DFT results

Within DFT (r2SCAN), Hf<sub>10</sub>C<sub>9</sub> in C2/c, no. 15 is found to have an average volume per atom of 13 Å3/atom.
Measurements on AuSb3 (Im-3m) find a volume of 28.09 Å³/atom (diffraction). AuSb3 in R-3m was studied in r2SCAN+rVV10, where its average volume per atom equals 26 Å3/atom.
Within DFT (r2SCAN), MgAg<sub>5</sub>Al<sub>2</sub> in I4/mmm, no. 139 is found to have a ΔH<sub>f</sub> of -0.1 eV atom⁻¹.
γ-TiAl in P4/mmm, no. 123 was studied in DFT (r2SCAN) (remark: metallic, and in good metals electrons carry most of the heat), where its κ<sub>e</sub> (Wiedemann–Franz, 300 K) equals 44 W/(m K), its B/G equals 1.50, its longitudinal sound velocity equals 7.49 km/s, its transverse wave speed c<sub>T</sub> equals 4.45 km/s, its Debye-averaged speed of sound equals 4.92 km/s, its Debye temperature T<sub>D</sub> equals 580 K and its κ<sub>min</sub> equals 1.4 W/(m K).
LaY<sub>2</sub>Ni<sub>3</sub>In<sub>3</sub> in Amm2, no. 38 was studied in DFT (r2SCAN), where its reflectance trough wavelength equals 460 nm and its reflectivity at the dip equals 49 %.
Within DFT (r2SCAN), Fe<sub>2</sub>Pd<sub>8</sub>Sb in C2/m, no. 12 is found to have a bulk modulus B of 166 GPa.
trigonal MgO<sub>2</sub>H<sub>2</sub>(0001) on tetragonal CaZnF<sub>4</sub>(101) was studied in r2SCAN+rVV10, where its work of separation equals 0.761 J m-2, its closest atomic contact across the interface equals 1.59 Å and its dipole potential step across the interface equals -1.56 eV.
Within HSE06+SOC, holes in AgAlTeSe in Cc is found to have an absolute Seebeck coefficient S(T = 600 K) at doping level N = 1e+18 cm⁻³ of 593 μV K⁻¹, an absolute Seebeck coefficient S(T = 600 K) at doping level N = 1e+19 cm⁻³ of 399 μV K⁻¹, an absolute Seebeck coefficient S(T = 600 K) at doping level N = 1e+20 cm⁻³ of 232 μV K⁻¹ and an absolute Seebeck coefficient S(T = 600 K) at doping level N = 1e+21 cm⁻³ of 114 μV K⁻¹.
NaScAs<sub>2</sub>O<sub>7</sub> in C2, no. 5 was studied in DFT (r2SCAN), where its E above hull equals 0.0 meV atom⁻¹, its atomisation energy per atom equals 4.91 eV atom⁻¹ and its volumetric mass density equals 3.81 g/cm³.
Within r2SCAN+rVV10, Rb<sub>3</sub>Sc<sub>2</sub>PuS<sub>6</sub> in C2/m, no. 12 is found to have a mean Bader charge on rubidium atoms of 0.79 e, a mean Bader charge on scandium atoms of 1.89 e, a mean Bader charge on plutonium atoms of 1.83 e and a mean Bader charge on sulfur atoms of -1.33 e.
Within PBEsol+DMFT at 600 K with a fixed double counting, Co<sub>3</sub>Al<sub>2</sub>Ge<sub>2</sub> in Immm, no. 71 is found to have a DMFT magnetic-ion character of the band-edge states (lesser of the two edge values, 0 if there is no gap or a broad band defines it) of 0.00 %.
MgRu<sub>2</sub>Ge<sub>2</sub> in P4/mbm, no. 127 was studied in DFT (r2SCAN), where its unscreened Drude plasma energy equals 4.31 eV, its smallest eigenvalue of the unscreened plasma frequency tensor equals 4.10 eV, its energy of the lowest-lying plasmon equals 1.13 eV, its extent of the optically clear region above the plasmon energy equals 0.00 eV, its solar absorptance of an opaque sample equals 48 % and its VLT (10 nm film) equals 34 %.
Within DFT (r2SCAN), the (210) surface of RhSbS in P213 (ending in 2 Sb over 2 Rh) is found to have a Δz of surface Sb (positive away from the slab center) of 0.05 Å.
Within DFT (PBEsol), ordered Al<sub>0.5</sub>In<sub>0.5</sub>Zr<sub>2</sub>C in P-6m2, no. 187 is found to have a ΔH<sub>f</sub> of -0.8 eV atom⁻¹.
Sr<sub>2</sub>ZnSbS<sub>5</sub> in Cmc2<sub>1</sub>, no. 36 was studied in DFT (r2SCAN), where its NN Zn–S separation equals 2.26 Å, its NN Sb–S separation equals 2.51 Å and its NN Sr–S separation equals 2.93 Å.
Within MACE-MPA-0+D3(BJ) (machine-learned potential), CaHfSiGeO<sub>7</sub> in P1, no. 1 is found to have a wavenumber of the lowest-lying optical phonon at the Brillouin zone centre (negative if imaginary) of 95.42 cm-1.